Calculations on electrons in Ca4Al6O13 (I-43m) with r²SCAN with spin–orbit coupling yield a thermoelectric power (TEP) at 900 K with doping of 1e+18 per cubic centimetre of -542 μV/K, a thermoelectric power (TEP) at 900 K with doping of 1e+19 per cubic centimetre of -345 μV/K and a thermoelectric power (TEP) at 900 K with doping of 1e+20 per cubic centimetre of -162 μV/K. Calculations on SrCa8Bi6 (R-3, rhombohedral) with r²SCAN+rVV10 yield a Bi 6s PDOS per atom integrated over occupied states of 1.8, a barycentre of the filled part of the Bi 6s band referenced to the valence band edge Ev of -10.02 eV, a Bi 6p PDOS per atom integrated over occupied states of 5.0 and a barycentre of the filled part of the Bi 6p band referenced to the valence band edge Ev of -1.44 eV. With r²SCAN+rVV10, we obtain for MnSnSe4 (C2/m, monoclinic) a local magnetic moment on Mn of 3.35 Bohr magnetons. Calculations on substitutional Sn on the In site (site 2 of 2) in Y12In3Al (P4/mmm, tetragonal) (1 in every 6 substituted) with HSE (remark: doubtful: it includes the strain energy of another functional's geometry) yield a substitutional energy of -0.47 eV. Calculations on Sc2Au4Al3 (Cmce) with r²SCAN yield a calculated energy band gap of 0.00 eV. With r²SCAN+U, we obtain for SrZnPuO5 (C2/c, monoclinic) a mean atoms-in-molecules (AIM) basin volume for Sr of 18.0 Å3, a mean atoms-in-molecules (AIM) basin volume for Zn of 11.5 Å3, a mean atoms-in-molecules (AIM) basin volume for Pu of 13.8 Å3 and a mean atoms-in-molecules (AIM) basin volume for O of 15.7 Å3. With r²SCAN, we obtain for MgB9N (R-3m, rhombohedral) a volume per atom of 7.9 Å3/atom. In the lab, it shows a volume of 7.96 Å³/atom (293 K, diffraction). Calculations on Sn4C3O (R-3m) with TM yield a DOS within ~0.2 eV of EF of 0.230 states/eV per atom. Calculations on CdZn3Se4 (R3m, rhombohedral) (under biaxial strain of -2.4% in the (11-20) plane) with r²SCAN yield a strain-induced change in total energy of 9.608 meV per atom and a mean in-plane stress σ∥ (positive = tensile) of -2.658 GPa. With r²SCAN+U, we obtain for Ba2Mn(OH)6 (P21/c, monoclinic) a stiffness coefficient c44 of 27.8 GPa, a stiffness coefficient c55 of 31.9 GPa, a stiffness coefficient c66 of 24.2 GPa, a stiffness coefficient c15 of -1.7 GPa, a stiffness coefficient c25 of -5.8 GPa and a stiffness coefficient c35 of 2.1 GPa. Calculations on Ag3ZrF8 (Pm-3m, cubic) with r²SCAN yield an ε1 at 633 nm of 2.8 and an imaginary part of the relative permittivity at 633 nm of 0.01. Calculations on In–Ge–Se glass (18 at.% In, 28 at.% Ge and 54 at.% Se) with r²SCAN+rVV10 (remark: a learned potential made the glass) yield an ion-clamped dielectric constant of 11.4 and an ε_static of 22.9. With r²SCAN with HSE06's shift, we obtain for Ge0.57Ba0.43Ox glass (remark: a learned potential made the glass) a calculated Tauc gap of 4.534 eV and a refractive index at 633 nm of 1.761. With r²SCAN, we obtain for RhZn5 (P-62m, hexagonal) a worst-axis ρ0λ of 10.1 ×10⁻¹⁶ Ω m². Calculations on AcCoO3 (Pm-3m, cubic) with r²SCAN+U yield a maximum magnetic moment on an individual atom of 2.03 Bohr magnetons, a saturation magnetisation μ_0M_s of 0.39 T, a spin polarization ratio at the Fermi energy (absolute value) of 100 % and an energy advantage of parallel spin alignment over the best alternative arrangement of 46 meV per magnetic atom. With r²SCAN, we obtain for a neutral Sr vacancy in Sr2CaBN3 (P4/mmm) (Sr-rich) a formation energy of 3.28 eV.